KBrO3 (R3m): calculated and measured properties

Density
- calculated, PBEsol: 3.331 g/cm³
- calculated, HSE06: 3.1 g/cm³
- calculated, r2SCAN+rVV10: 3.42 g/cm³
- calculated, PBE: 2.987 g/cm³
- calculated, r2SCAN: 3.28 g/cm³
- expt.: 3.27 g/cm³ (hexagonal, 298 K)

Lattice constant a
- calculated, PBE: 6.049 Å
- calculated, PBEsol: 5.927 Å
- calculated, r2SCAN: 5.954 Å
- expt.: 6.011 Å
- expt.: 6.01 Å (295 K, powder X-ray diffraction)
- expt.: 6.02 Å (G0_7 type)
- expt.: 6.014 Å

Entropy at 300 K
- calculated, PBEsol: 150.2 J/(K mol KO3Br)
- expt.: 35.65 cal/(mol K) (standard entropy, 298 K)
- expt.: 149.1 J/(mol K) (standard entropy, trigonal, 298 K)
- expt.: 149.2 J/(mol K) (standard entropy, 298.15 K, evaluated compilation)